First-principles data

Calculations on Rh3Pt3Au2Zn4 in I4/mmm with SOGGA yield a density of states within about 0.4 eV of the Fermi energy of 0.724 states/eV per atom and a Pt$_{3}$AuZn$_{2}$–Rh$_{3}$AuZn$_{2}$ mixing energy (P4/mmm endmembers as reference) of -9.495 meV/atom. Calculations on CaYPd in C2/m with r²SCAN yield a 46 component of the elastic stiffness tensor in Voigt notation of 7.6 GPa. Calculations on Sb$_{4}$O$_{2}$S$_{2}$TeSe in Cm with rVV10 yield a lowest Γ-point phonon frequency excluding acoustic modes (imaginary reported as negative) of 27.56 cm-1. Calculations on monoclinic lanthanum borate with HSE yield a computed smallest direct band-gap energy E$_{g}$,dir of 6.55 eV. Experiment gives unstrained VS2 (P-3m1) a highest zone-centre phonon of 390 cm⁻¹ (powder, 5 K, far-infrared absorption in a CsI pellet). With LDA, we obtain for VS2 in R3m (-3.6% uniaxial strain along [1-100]) (remark: doubtful; without LO-TO splitting) a highest Γ-point phonon frequency of 428 cm-1. With r²SCAN, we obtain for Y$_{3}$Zn$_{3}$Ge in Imm2 an average Bader volume of Y of 18.1 Å³, an average Bader volume of Zn of 25.3 Å³ and an average Bader volume of Ge of 26.0 Å³. With r²SCAN, we obtain for RuZrNbN$_{2}$ in R3m (uniaxial strain ε = -3% along [0001]) an atomic volume of 12.3 Å3/atom. Calculations on C$_{12}$H$_{18}$N$_{2}$O$_{2}$ in C2/c with r2SCAN+rVV10 yield a conduction-band effective mass at 3° from the a axis of 8.1 m₀, an electron effective mass along the b axis of 11 m₀ and a m$_{e}$* (3° from c*) of 23 m₀. With r2SCAN+rVV10, we obtain for TlIn$_{2}$AcI$_{6}$ in R3 a mean Bader effective charge Q$_{B}$ of Tl of 0.63 e, a mean Bader effective charge Q$_{B}$ of In of 0.65 e, a mean Bader effective charge Q$_{B}$ of Ac of 2.04 e and a mean Bader effective charge Q$_{B}$ of I of -0.66 e. Calculations on In$_{2}$O$_{3}$-SnO$_{2}$ glass (molar ratio 58.7:41.3) with r2SCAN+rVV10 (remark: a learned potential made the glass) yield an electronic contribution to the dielectric constant of 4.47 and a static dielectric constant (electronic + ionic) of 16.6. Calculations on Hf$_{0.76}$La$_{0.16}$Si$_{0.08}$O$_{0.88}$N$_{0.69}$ glass with r²SCAN (remark: a learned potential made the glass) yield a total dielectric constant (electronic + ionic) of 21.689. With r2SCAN+rVV10, we obtain for GeO$_{2}$(100) (P4$_{2}$/mnm) grown on RuSe$_{2}$(100) (Pa-3), fit 2 a work of interfacial separation of 0.672 J/m², a minimum atom–atom distance between film and substrate of 2.30 Å and a potential step due to the interface dipole of 1.04 eV. With r2SCAN+U+rVV10, we obtain for NpTiI$_{6}$ in P-31m an effective mass of electrons in the (001) plane of 6.6 m₀ and an electron effective mass m$_{e}$* along the c direction of 2.1 m₀. Calculations on C19H13Cl2NO2S in P-1 with r2SCAN+rVV10 shifted to the HSE06 gap yield a n (λ = 589 nm, E at 31° to a) of 1.69, a n(589 nm) at 35° from the b axis of 1.84 and an index of refraction at 589 nm almost perpendicular to the ab-plane of 1.93. With r²SCAN, we obtain for CaZnIn$_{2}$ in Cmcm a formation energy of -0.39 eV atom⁻¹. With r²SCAN, we obtain for Mg3AgZn in Cmcm an unscreened Drude plasma energy of 7.54 eV, a minimum unscreened plasma energy over polarizations of 7.35 eV, a lowest volume plasmon energy E$_{p}$ of 10.72 eV, a localized surface plasmon resonance quality factor −ε$_{1}$/ε$_{2}$ at 633 nm of 1.9, a solar absorptivity of the opaque material of 17 % and a visible light transmittance of a 10 nm film of 21 %. With r2SCAN+rVV10 with HSE06 band edges, we obtain for single-layer Bi$_{2}$Se$_{3}$/Pt(110) (remark: the sheet didn't stay whole; this method failed a lab check: a barrier's change between two contacts, against spectra) a p-type Schottky barrier of 1.473 eV. With r²SCAN, we obtain for Li$_{4}$Sr$_{2}$CaSb$_{4}$ in Immm a D(E$_{F}$) with spin-orbit interaction of 0.11 per eV per atom. With r²SCAN, we obtain for CsCO in I4/mmm a number of electrons in occupied 5p states per Cs atom of 5.9, a cesium 5p band centre (filled states only, valence band top at zero) of -8.75 eV, a number of electrons in occupied 2p states per C atom of 2.5, a carbon 2p band centre (filled states only, valence band top at zero) of -3.69 eV, a number of electrons in occupied 2p states per O atom of 4.9 and an oxygen 2p band centre (filled states only, valence band top at zero) of -4.60 eV. Calculations on Cu$_{2}$AuF$_{6}$ in C2/c with r2SCAN+U yield a mean Bader effective charge Q$_{B}$ of Cu of 1.39 e, a mean Bader effective charge Q$_{B}$ of Au of 1.24 e and a mean Bader effective charge Q$_{B}$ of F of -0.67 e. Calculations on VWZr$_{2}$C$_{4}$ in R-3m with GGA-PBEsol yield a formation energy of -0.56 eV atom⁻¹. With LDA, we obtain for AlTlSb$_{2}$ in I-42d an atomic volume of 31.7 Å3/atom. Calculations on Sm(0001) (P6$_{3}$/mmc)/CdTe(110) (F-43m) with r2SCAN+rVV10 with HSE06 band edges (remark: this method failed a lab check: a barrier's change between two metals on one substrate; 4f levels left out) yield an n-type Schottky barrier of 0.15 eV and a p-type Schottky barrier of 1.14 eV. With HSE, we obtain for BaNi$_{2}$F$_{6}$ in P-31m a computed smallest direct band-gap energy E$_{g}$,dir of 6.22 eV. With HSE, we obtain for C$_{8}$H$_{7}$BF$_{3}$K in Pca2$_{1}$ a computed monolayer band gap of 4.15 eV. With r2SCAN+rVV10, we obtain for a (0001) slab of hafnium disulphide in R-3m (terminated by S over Hf, S and S, from the bulk band edges) a surface electron affinity (EA) of 5.27 eV. Calculations on Ba$_{2}$HfAs$_{3}$ in Cmcm with r2SCAN+rVV10 yield a volume-specific absorption cross-section σ$_{abs}$/V of a small sphere in H₂O (400–700 nm) of 11 μm²/μm³ and a volume-specific absorption cross-section σ$_{abs}$/V of a small sphere in H₂O (700–1350 nm) of 6.8 μm²/μm³. With r²SCAN, we obtain for Zn$_{4}$TeSe$_{2}$S in I-42m (at a temperature of 300 K) a grain-interior phonon thermal conductivity parallel to a at 100 nm grain size of 5.3 W/mK, a lattice thermal conductivity κ$_{L}$ of an individual 100 nm crystallite along the b axis of 5.3 W/mK and a lattice contribution to the thermal conductivity along c within one grain of size 100 nm of 4.9 W/mK. Calculations on TiTaAl in P6$_{3}$/mmc with r²SCAN yield a bulk modulus of 156 GPa. Calculations on Ba$_{5}$WN$_{5}$ in C2/m with r2SCAN+rVV10 yield an effective mass of conduction electrons along a direction inclined 5° to the reciprocal lattice vector a* of 1.5 m₀, an electron effective mass along the b axis of 2.0 m₀ and an effective mass m$_{n}$* for electrons 5° away from the c axis of 3.6 m₀. With HSE, we obtain for V2Al in Cmcm a density of states within about 0.2 eV of the Fermi energy of 0.550 states/eV per atom. With r²SCAN, we obtain for Co$_{2}$Fe$_{3}$ in C2/m (-1.2% equibiaxial strain in (001)) a lattice parameter a of 11.55 Å, a unit cell dimension b of 3.959 Å, a cell length c of 2.478 Å, a theoretical density of 8.442 g cm⁻³, an average nearest-neighbour interatomic distance of 2.419 Å and a minimum distance from Fe to its nearest neighbors of 2.416 Å.